First-principles data

Ta3In (P4/mmm) (-2.4% biaxial strain in the (100) plane) was studied in r2SCAN, where its frequency of the lowest Γ-point optical mode (negative values denote imaginary frequencies) equals 109.0 cm-1. Ba4Ir3O10 (Cmce) was studied in r2SCAN (remark: the magnetic order is undecided), where its net spin moment equals 0.06 μB/atom. V2MoRu (Fm-3m) was studied in mBEEF, where its volume equals 13.6 Å^3/atom. ordered Hf1.5Ti0.5Ni (Fd-3m) was studied in r2SCAN, where its incompressibility equals 141 GPa. Electron transport in Ca3SnF2 (Cmcm) was studied in HSE06 with spin–orbit coupling, where its thermopower S with 1e+18 carriers/cm³ at 300 K equals -537 uV/K, its thermopower S with 1e+19 carriers/cm³ at 300 K equals -341 uV/K, its thermopower S with 1e+20 carriers/cm³ at 300 K equals -159 uV/K and its thermopower S with 1e+21 carriers/cm³ at 300 K equals -58 uV/K. Within r2SCAN, Ru2ZnSi2 (P4/mbm) is found to have a magnitude of e²qQ/h at the Zn site of 33.7 MHz, a frequency of the uppermost Zn NQR line of 10.1 MHz, a principal component of the electric field gradient at the silicon site of -3.19 ×10²¹ V/m² and an electric field gradient asymmetry η at the silicon nucleus of 0.12. GaCrTiO6 (P4_2nm) was studied in r²SCAN+U, where its density ρ equals 4.96 g cm⁻³. D022 HfGa3 (I4/mmm) was studied in r2SCAN, where its vibrational contribution to the free energy at 50 K equals 26 meV per atom, its vibrational contribution to the free energy at 100 K equals 21 meV per atom, its vibrational contribution to the free energy at 200 K equals 0.0 meV per atom, its vibrational contribution to the free energy at 298 K equals -33 meV per atom, its vibrational contribution to the free energy at 600 K equals -178 meV per atom and its vibrational contribution to the free energy at 1000 K equals -429 meV per atom. ZrVSi2O7 (C2) was studied in r²SCAN+U, where its shear modulus equals 73.6 GPa, its elastic modulus (E) equals 191 GPa, its Poisson coefficient equals 0.30, its density ρ equals 3.99 g cm⁻³, its bulk modulus equals 156 GPa and its universal anisotropic index equals 0.77. Within r²SCAN+rVV10, NaSrAs (P-62m) (at 600 K) is found to have a phonon frequency below which 50% of the heat is carried for a grain size of 100 nm of 60 cm-1 and a phonon frequency below which 90% of the heat is carried for a grain size of 100 nm of 119 cm-1. TiNi2Rh (P4/mmm) was studied in r2SCAN, where its Bader volume averaged over Ti sites equals 8.8 Å³, its Bader volume averaged over Ni sites equals 12.1 Å³ and its Bader volume averaged over Rh sites equals 16.3 Å³. CdSc2O4 (Fd-3m) was studied in r²SCANh, where its net spin moment equals 0.00 μB/atom. Within r²SCAN+D3, D022 VAl3 (I4/mmm) is found to have a formation energy from the elements of -0.34 eV atom⁻¹. In the lab, it shows a formation enthalpy of -111 kJ/mol (at 298 K, by calorimetry). Within PBEsol, Ti4AuC2S (P-6m2) is found to have a frequency of the lowest Γ-point optical mode (negative values denote imaginary frequencies) of 63.07 cm-1, a ρab (phonon-limited, 300 K) of 56.13 μΩ cm, a ρc (phonon-limited, 300 K) of 71.69 μΩ cm, a λe-ph of 0.738 and a mean free path of electrons at 300 K of 3.503 nm. ZnO/Mg0.25Zn0.75O on GaN(10−10) was studied in HSE06 with spin–orbit coupling, where its CBO (second layer − the first layer) equals 0.321 eV, its computed Eg(first layer) equals 2.475 eV and its computed Eg(second layer) equals 3.029 eV. Within r²SCAN+rVV10, CsK2P (P-3m1) is found to have an incompressibility of 15 GPa. Within r2SCAN, Pd4CuAl3 (P4/mmm) is found to have a Pd 4d partial density of states at the Fermi level per eV per Pd atom of 0.22, a Cu 3d partial density of states at the Fermi level per eV per Cu atom of 0.10 and an Al 3p partial density of states at the Fermi level per eV per Al atom of 0.32. Within r2SCAN, Ru2ZrSi (Fm-3m) is found to have a density ρ of 9.06 g cm⁻³, an energy relative to the most stable decomposition products of -1 meV per atom and an atomization energy per atom of 6.53 eV atom⁻¹. Li (I4/mmm) was studied in PBEsol+SOC, where its density of states N(E) averaged over approximately EF ± 0.4 eV equals 0.482 states/eV per atom. Within r2SCAN, ZnGa2Sn2 (P4/mbm) is found to have a bulk resistivity times mean free path along the axis where the product is largest of 12.0 ×10⁻¹⁶ Ω m². Within r²SCAN+rVV10, PdAlTe4 (C2/m) is found to have a lightness in the CIE L*a*b* color space of 84, a CIELAB red-green coordinate a* of -1, a colour coordinate b* of 15 and a C* value in CIELAB color space of 15. PtCoAl (C2/m) was studied in MACE-MPA-0 (machine-learned potential), where its incompressibility equals 192 GPa. Within HSE06, a Li atom occupying a Hg lattice site in HgCd2S3 (Cc) (remark: further charges may be stable) is found to have an E(-/+) - E_VBM of 0.21 eV and an E_CBM - E(-/+) of 1.31 eV. A Sr atom occupying a K lattice site in RbKHgTe (F-43m) (1 in 8) was studied in r2SCAN (remark: doubtful: the moment doesn't fit the electron count, so bands are partly filled on this k-mesh), where its net spin magnetic moment per cell equals 0.710 Bohr magnetons and its maximum atom-resolved spin moment equals 0.032 Bohr magnetons.